First-principles data

With PBEsol+DMFT, we obtain for PtCo2Fe3Mn2 (C2/m, #12) ([001] axis strained uniaxially by +1.2%) a calculated band gap of 0.00 eV.

Calculations on C7H7NO5 (P21/c, #14) with DFT-HSE06 yield a calculated band gap of 4.78 eV.

With DFT-HSE06, we obtain for TaFe2Ca2N5 (P21, #4) a calculated band gap of 2.43 eV.

With DFT-HSE06, we obtain for Cu2Sr3O4Cl2 (I4/mmm, #139) a calculated band gap of 2.45 eV.

Calculations on ditellurium pentoxide (Te2O5) (P21, #4) with GW (G₀W₀@r2SCAN) yield a calculated band gap of 3.81 eV.

With DFT (LDA), we obtain for GaInCu2Te4 (I-42m, #121) ((001) biaxial strain, ε = +1.5%) a calculated band gap of 0.00 eV. Measurements on GaInCu2Te4 (alloy, I-42d) find a band gap of 1.27 eV (film, optical absorption).

With DFT-HSE06, we obtain for CrTlF6 (R-3, #148) ((0001) biaxial strain, ε = +1.5%) a calculated band gap of 3.27 eV.

Calculations on CuYS2 (R-3m, #166) with B1WC yield a calculated band gap of 2.99 eV.

With HSE12, we obtain for HgNa2GeSSe3 (Cm, #8) a calculated band gap of 1.72 eV.

With HISS, we obtain for C14H26PdO6 (P-1, #2) a calculated band gap of 4.61 eV.

Calculations on In2Ti4CO (P-3m1, #164) with r2SCAN+SOC yield a calculated band gap of 0.00 eV.

Calculations on AgAsF4 (Pmn21, #31) with DFT (LDA) yield a calculated band gap of 2.18 eV.

With LC-ωPBE, we obtain for PbSe2 (I4/mcm) a calculated band gap of 4.47 eV.

Calculations on RbCs3F (P21/c, #14) with r2SCAN+rVV10 yield a calculated band gap of 0.00 eV.

With DFT-HSE06, we obtain for LiRb2BS3 (C2, #5) a calculated band gap of 4.07 eV.

Calculations on Sr2LaWO6 (C2/m) with DFT-HSE06 yield a calculated band gap of 1.33 eV.